crystal  symmetry  case  functional  result  measured
orthorhombic PbGe₂Si₅  Pmm2  -1.2% uniaxial strain along [001]  Hartree-Fock  calculated lowest direct band-gap energy E_dir 5.646 eV  -
orthorhombic ordered HfSi₀.₅Ge₀.₅O₄  C222  -  evGW0@PBEsol  calculated lowest direct band-gap energy E_dir 5.840 eV  -
CaSiF6  R-3  -2% uniaxial strain along [0001]  HSE  calculated lowest direct band-gap energy E_dir 9.823 eV; optical transition energy (median) 20.05 eV  -
Ba4Au2BiP  Pmmm  +3.38% shear strain between [001] and [010]  HSE  calculated lowest direct band-gap energy E_dir 0.924 eV; E_strained − E_unstrained 1.963 meV/atom; shear component of the stress tensor 0.562 GPa  -
K2HgSnSe4  I-42m  at 1 GPa  LDA (VWN)  calculated lowest direct band-gap energy E_dir 1.431 eV  -
Ca2ScAgS4  P2/m  +2.4% uniaxial strain along [100], other dimensions held  HSE  calculated lowest direct band-gap energy E_dir 2.089 eV; orientationally averaged effective hole mass (harmonic average) 0.580 m0; E_strained − E_unstrained 4.258 meV/atom; axial stress under uniaxial loading (tensile positive) 2.802 GPa  -
2H-BaNiO₃  -  -0.75% biaxial strain in the (10-10) plane  r²SCAN  calculated lowest direct band-gap energy E_dir 1.700 eV  -
rhombohedral SrCu₆F₈  R3̄  -  HSE  calculated lowest direct band-gap energy E_dir 1.964 eV  -
MgSiO₃ post-perovskite  -  -1% uniaxial strain along [010]  DD-r2SCANH  calculated lowest direct band-gap energy E_dir 9.088 eV  unstrained MgSiO3 (enstatite, Pbca): band gap = 8.8 eV (300 K, normal-incidence specular reflectance)
monoclinic Sn₄H₈N₂S₂  C2/c  -  r2SCAN+rVV10+SOC  calculated lowest direct band-gap energy E_dir 1.960 eV  -
monoclinic ordered PbS₀.₂₅Se₀.₅Te₀.₂₅  P2/m  at 1.5 GPa  r²SCAN  calculated lowest direct band-gap energy E_dir 0.391 eV  -
tetragonal AcZnPO  P4/nmm  -  HSE  calculated lowest direct band-gap energy E_dir 1.290 eV; orientationally averaged effective hole mass (harmonic average) 0.402 m0  -
Ga3AlSe2S2  P3m1  -  r²SCAN  calculated lowest direct band-gap energy E_dir 2.117 eV  -
tetragonal GeSi₂  I4₁/amd  +1.6% biaxial strain in the (001) plane  TASK  calculated lowest direct band-gap energy E_dir 0.616 eV  -
As2Se3  C2/m  -1% uniaxial strain along [010]  HSE06+D3(BJ)  calculated lowest direct band-gap energy E_dir 1.069 eV  unstrained As2Se3 (phase not stated): smallest direct gap = 2.0 eV (single crystal, 300 K, optical absorption)
orthorhombic C₃H₅N₃O₈  Cmc2₁  -1.5% biaxial strain in the (001) plane, other dimensions held  HSE06+D3(BJ)  calculated lowest direct band-gap energy E_dir 5.608 eV  -
Cd2PbZnSTe3  Amm2  -  HSE  calculated lowest direct band-gap energy E_dir 0.975 eV  -
hexagonal BiTeF  P6₃mc  +1% biaxial strain in the (0001) plane  HSE  calculated lowest direct band-gap energy E_dir 2.029 eV; E_strained − E_unstrained 1.420 meV/atom; average in-plane stress (tensile positive) 0.769 GPa  -
wurtzite-derived β-CuGaO₂  -  -2.4% biaxial strain in the (010) plane  TASK  calculated lowest direct band-gap energy E_dir 0.357 eV  CuGaO2 (Pna21): optical gap = 1.47 eV (at an unstated temperature, by diffuse reflectance, on a powder)
monoclinic C₆H₆N₂O₄S  Cc  -  r2SCANh  calculated lowest direct band-gap energy E_dir 3.745 eV  -
tetragonal Sr₂CuGaO₃S  P4/nmm  (100) surface plane, 5.8 Å film  HSE  calculated lowest direct band-gap energy E_dir 0.699 eV  bulk Sr2CuGaO3S (P4/nmm): band gap = 2.43 eV (powder, diffuse reflectance)
trigonal TiSiC₂  P3m1  -1% uniaxial strain along [0001]  HSE  calculated lowest direct band-gap energy E_dir 1.744 eV; E_strained − E_unstrained 0.596 meV/atom; axial stress under uniaxial loading (tensile positive) -1.363 GPa  -
bismuthinite (Bi₂S₃)  Pnma  +1.5% biaxial strain in the (100) plane  HSE06+D3(BJ)  calculated lowest direct band-gap energy E_dir 1.910 eV; E_strained − E_unstrained 3.318 meV/atom; average in-plane stress (tensile positive) 1.440 GPa  Bi2S3 (Pnma): smallest direct gap = 1.7 eV (electrodeposited film)
tetragonal Sr₂IrH₅  I4mm  +2.4% uniaxial strain along [001]  DD-RSH-CAM  calculated lowest direct band-gap energy E_dir 1.691 eV  -